TM predicts that YRh₂Bi₂ (Pmmn, #59) (remark: doubtful: it includes the strain energy of another functional's geometry) has an enthalpy of formation of -0.50 eV atom⁻¹.
r2SCAN+U gives BaCr(BO3)2 (P-1) an enthalpy of formation of -2.67 eV atom⁻¹.
MACE-MPA-0 (machine-learned potential) gives IrGe (Pnma) an enthalpy of formation of -0.33 eV atom⁻¹. In the lab, it shows a formation enthalpy of -66.21 kJ/mol (direct synthesis calorimetry).
r2SCAN+rVV10 gives BiAl₂Se₅ (C2/c, #15) an enthalpy of formation of -0.69 eV atom⁻¹.
GGA-PBEsol gives FeCo₇ (Fm3̄m, #225) an enthalpy of formation of 0.02 eV atom⁻¹.
r²SCAN predicts that CaPtO3 (R-3) has an enthalpy of formation of -1.72 eV atom⁻¹.
r2SCAN+rVV10 gives Sr₂Pd₄AuBi₃ (P4̄m2, #115) an enthalpy of formation of -0.59 eV atom⁻¹.
BEEF-vdW predicts that CsZnP (P-6m2) has an enthalpy of formation of -0.43 eV atom⁻¹.
r²SCAN predicts that gamma-Nb₄N₃ has an enthalpy of formation of -1.14 eV atom⁻¹.
r²SCAN gives Sc₃CBi (Cmcm, #63) an enthalpy of formation of -0.75 eV atom⁻¹.
r²SCAN gives Ba6Ag3O (Cmc21) an enthalpy of formation of -0.68 eV atom⁻¹.
r²SCAN predicts that CaFeZr₂N₄ (Cmcm, #63) has an enthalpy of formation of -1.39 eV atom⁻¹.
PBE+D3 gives α-B₆O an enthalpy of formation of -0.71 eV atom⁻¹.
r²SCAN predicts that Rb4HgF6 (R-3c) has an enthalpy of formation of -2.57 eV atom⁻¹.
RPA@r2SCAN predicts that NbCu₂Al (P6₃/mmc, #194) has an enthalpy of formation of -0.09 eV atom⁻¹.
r²SCAN gives Ba₃La₄O₉ (R3, #146) an enthalpy of formation of -3.29 eV atom⁻¹.